SrCu4Bi (F-43m) by r2SCAN -> interband ε2 (0.5 eV) 0.00, interband ε2 (0.75 eV) 5.1, interband ε2 (1 eV) 35, interband ε2 (1.25 eV) 50, interband ε2 (1.5 eV) 41, interband ε2 (2 eV) 17
Pd5InBi2 (I4/mmm) by r2SCAN -> absorption of a small sphere in water (400 to 700 nm) 16 μm²/μm³, absorption of a small sphere in water (700 to 1350 nm) 4.6 μm²/μm³
Bi2O2Se(101) [I4/mmm]/SrUO4(01-12) [R-3m] interface by r2SCAN+rVV10 with HSE06 band edges -> valence offset (film less substrate) 2.22 eV
CuMn2(AsO4)2 (P-1) by r2SCAN+U -> electron density of states mass 8.3 m_e, effective density of conduction states at 300 K 6e+20 per cm³, distance to the next conduction band of its spin 2.60 eV, hole mass 9.6 m_e, hole density of states mass 7.9 m_e, effective density of valence states at 300 K 5.6e+20 per cm³
TaSi (Immm), (110) surface, ending in Si over 2 Ta by r2SCAN -> outer atoms move out from slab middle (Si) -0.06 Å
Ca3InAl (Cmcm) by r2SCAN -> field gradient Vzz (In) -1.97 ×10²¹ V/m², field gradient's asymmetry (In) 0.10, quadrupole coupling size (In) 36.8 MHz, highest NQR line (In) 6.12 MHz, field gradient Vzz (Al) -0.51 ×10²¹ V/m², field gradient's asymmetry (Al) 0.08
CdI2-type SiS2 (P-3m1) by PET-OMat-S+D3(BJ) (machine-learned potential) -> shear modulus (Hill average) 29.61 GPa, Young's modulus (Hill average) 74.46 GPa, elastic constant C11 186.8 GPa, elastic constant C12 42.41 GPa, elastic constant C13 19.95 GPa, elastic constant C33 42.02 GPa
In(SH)S (Pmn21) by r2SCAN -> quadrupole coupling size (H) 0.108 MHz, highest NQR line (H) 0.082 MHz
C9H12N4O2S (C2/m) by r2SCAN+rVV10 -> nearest neighbours (H–N) 1.03 Å, nearest neighbours (C–H) 1.08 Å, nearest neighbours (C–O) 1.20 Å, nearest neighbours (C–N) 1.33 Å, nearest neighbours (C–S) 1.67 Å
ZrTa4Nb5 (P4/mmm) by r2SCAN -> width of hyperbolic range 0.00 eV, mean interband ε2 from 800 to 2500 nm 28
SrCaLa2Te4 (P2/m) by HSE06 -> calculated band gap with spin-orbit coupling 0.00 eV
KSbO3/Sr0.5Ca0.5Sn0.5Ti0.5O3 heterostructure, (001) orientation, at the in-plane lattice constant of SrTiO3 by a dielectric-dependent hybrid+SOC (remark: this method failed a lab check: barrier for electrons) -> electron barrier from the first layer into the second 3.964 eV
CsBeF3 (Pnma) by r2SCAN -> energy above hull 0.0 meV/atom, cohesive energy 4.81 eV/atom, density 3.62 g/cm³
OCl2 (I41/amd), under an applied pressure of 0.5 GPa by HSE06+BSE -> binding energy of the lowest direct exciton 2.543 eV, energy of the lowest bright exciton 2.242 eV
Cs2CaCd2Te4 (C2/m) by r2SCAN+D3(BJ)-ATM -> volume 38 Å³ per atom
CaGeF6 (R-3) by r2SCAN+U, scaled to measurement -> energy of Mn²⁺'s emission from r2SCAN+U 2.36 eV
SrLa2Mn2O7 (I4/mmm) by r2SCAN+U -> electrons per atom (filled shells, La 5d) 1.2, band centre from the Fermi level (filled shells, La 5d) -4.58 eV, electrons per atom (filled shells, La 4f) 0.2, band centre from the Fermi level (filled shells, La 4f) -3.75 eV, electrons per atom (filled shells, Mn 3d) 4.9, band centre from the Fermi level (filled shells, Mn 3d) -4.60 eV
I41md NbP(103) on Cc Cu2SiSe3(010) by r2SCAN+rVV10 -> shortest distance across 2.22 Å, interface dipole 0.167 eV
Cu3BiTe4 (C2/m) by PBEsol (remark: without LO-TO splitting) -> highest zone-center phonon 214 cm⁻¹
Sr2LuNbO6 (P21/c), at 600 K by r2SCAN -> lattice thermal conductivity 1.8 W/(m K), isotopically pure lattice thermal conductivity 1.8 W/(m K), lattice thermal conductivity in 100 nm grains 1.6 W/(m K), lattice thermal diffusivity 0.62 mm²/s, isochoric heat capacity 2.84 MJ/(m³ K), heat capacity weighted anharmonic linewidth percent of frequency 7.4
Rb2NaAl6F21 (C2), O-for-F substitution, growth environment most conducive to this defect, lattice site 4c (0.03, 0.65, 0.29) by r2SCAN with HSE06 band edges (remark: By its imaginary polar vibration the perfect crystal would distort at 0 K, and these numbers are for the undistorted form) -> formation energy with Fermi level at valence band top (charge 0) 1.75 eV, formation energy with Fermi level at valence band top (charge -1) 6.08 eV
P-3m1 HfS2(0001) on P212121 KAs(010) by r2SCAN+rVV10 -> work of separation 0.44 J/m², shortest distance across 3.02 Å, interface dipole 3.09 eV
Zn2SnGeAs4 (I-4) by r2SCAN -> density 5.40 g/cm³, energy above competing phases 6 meV/atom, cohesive energy 2.93 eV/atom
non-crystalline Al–O (40 at.% Al and 60 at.% O), Be-for-Al substitution, site average by r2SCAN (remark: the same calculation in HSE06 failed its lab check; a learned potential made the glass) -> transition level above valence band (0/-1) 0.26 eV
V3Ni12Zn (P4/mmm) by r2SCAN -> nearest neighbours (V–Ni) 2.40 Å, nearest neighbours (Ni–Ni) 2.46 Å, nearest neighbours (Ni–Zn) 2.49 Å
LiGaS2 (lithium thiogallate) (P-4m2) by PBEsol+SOC -> calculated band gap 2.1 eV; vs experiment: LiGaS2 (Pna21): band gap = 3.93 eV (300 K, optical absorption)
Ta7Mo (P4/mmm), +2% biaxial strain in the (001) plane by SevenNet-0 (machine-learned potential) -> volume 18 Å³ per atom
La8RuGa2 (C2/m) by r2SCAN -> colour CIELAB (L*) 83, colour CIELAB (a*) 0.00, colour CIELAB (b*) -1, colour CIELAB (C*) 1
Pt2Pd8Bi (C2/m), (100) surface, 13.8 Å film by HSE06 (remark: doubtful: it includes the strain energy of another functional's geometry) -> surface energy 1.9 J/m²
LaIrSi2 (R-3m) by r2SCAN -> electrons per atom (filled shells, La 5d) 2.3, band centre from the Fermi level (filled shells, La 5d) -2.45 eV, electrons per atom (filled shells, La 4f) 0.2, band centre from the Fermi level (filled shells, La 4f) -1.81 eV, electrons per atom (filled shells, Ir 5d) 8.1, band centre from the Fermi level (filled shells, Ir 5d) -3.42 eV
double perovskite lanthanum magnesium titanate, Ti antisite on the Mg site by r2SCAN with HSE06 band edges -> zero phonon line (hole capture at charge +1) 3.92 eV, relaxation energy (hole capture at charge +1) 0.70 eV, mean phonon energy (hole capture at charge +1) 77 meV, lower bound on the Huang Rhys factor (hole capture at charge +1) 9.0, classical barrier to nonradiative capture (hole capture at charge +1) 3.74 eV, emission peak if radiative (hole capture at charge +1) 3.23 eV
LaBi2RuO8 (Cmmm) by r2SCAN -> electrons per atom (filled shells, Bi 6p) 1.3, band centre from the Fermi level (filled shells, Bi 6p) -4.33 eV, electrons per atom (filled shells, Ru 4d) 5.4, band centre from the Fermi level (filled shells, Ru 4d) -5.17 eV, electrons per atom (filled shells, O 2p) 4.8, band centre from the Fermi level (filled shells, O 2p) -3.15 eV